1. RbMn6O12 [P-1]: r2SCAN K_0 146 GPa
2. Nd₄Rh₄Ge₃ [C2/c]: r2SCAN mean Bader atomic volume of neodymium 19.8 Å³, mean Bader atomic volume of rhodium 21.9 Å³, mean Bader atomic volume of germanium 19.8 Å³
3. Zr₄C₂Te [R3̄m]: r2SCAN mean Bader effective charge Q_B of Zr 1.40 e, mean Bader effective charge Q_B of C -2.24 e, mean Bader effective charge Q_B of Te -1.10 e
4. BaSnBi [Cmcm], 119Sn Mössbauer spectrum: r²SCAN+rVV10 δ_IS (Sn, rel. to CaSnO₃ or SnO₂) 2.74 mm/s, nuclear quadrupole splitting of Sn 1.75 mm/s, main component V_zz of the EFG tensor at Sn -21.0 ×10²¹ V/m², Sn-site field-gradient asymmetry parameter 0.18
5. AgAu₃Ga [P2₁/m]: r2SCAN L* value 89, a* -1, b* (CIELAB color) 8, C* 8
6. CuAl₂Si₂O₇F₂ [Pnma]: r2SCAN average vibrational frequency of the copper atoms 219 1/cm, average vibrational frequency of the aluminum atoms 444 1/cm, average vibrational frequency of the silicon atoms 594 1/cm, average vibrational frequency of the oxygen atoms 547 1/cm, average vibrational frequency of the fluorine atoms 369 1/cm
7. W₃Ru [Immm]: HSE06 lowest optical-branch frequency at the BZ center (negative for an imaginary mode) 109.5 1/cm
8. BiSn₃Se₆ [P2₁/m]: r²SCAN+rVV10 enthalpy of formation -0.41 eV/atom
9. SrMg2AsP [Cmme], 2 + 2 superlattice: HSE06 enthalpy of formation -0.96 eV/atom
10. CsTbSiS4 [P212121], (011) surface, ending in S (out of 3 S) over half a plane of Tb, S, Si, 2 S (out of 3 S) and Cs, from the bulk band edges: HSE06 (remark: 4f levels left out) CBM depth below vacuum 2.54 eV
11. RbFeF₄ (rubidium tetrafluoroferrate(III)) [P4/mmm]: r²SCAN+U density-of-states mass of conduction electrons 30 m_0, effective density of states at the conduction band edge at room temperature 4.1e+21 cm^-3, energy separation to the next conduction band of the same spin 0.12 eV, hole effective mass 4.1 m_0, density of states effective mass of holes 7.8 m_0, effective density of states in the valence band at room temperature 5.5e+20 cm^-3
12. Ti₂AlN (101̄0) grown on ZnO (101̄0): r²SCAN+rVV10 minimum distance across the interface d_min 1.82 Å, potential step due to the interface dipole -0.414 eV
13. In2NiAu3Sn3 [P3m1]: vdW-DF3-opt2 calculated band gap E_g 0.00 eV
14. HgO₂ (mercury peroxide) [C2/m], (111̄) surface plane: r2SCAN surface energy σ 0.19 J m-2
15. NaPuCl₅ [C2/c]: r²SCAN+rVV10 μ_0M_s 0.25 T
16. Mn (manganese) [R3̄m], biaxially strained by -2% in the (0001) plane: MS-B86bl mean atomic volume 10.1 A^3/atom [measured: unstrained Mn (I-43m): volume = 12.20 Å³/atom (diffraction)]